By experiment, one obtains for CHO2N4 (Pbca, 64 atoms per cell, 153 K, diffraction) a unit cell volume of 701 Å³. Measurements on TlPO4 (Cmcm, 24 atoms per cell, diffraction) yield a unit cell volume of 306 Å³.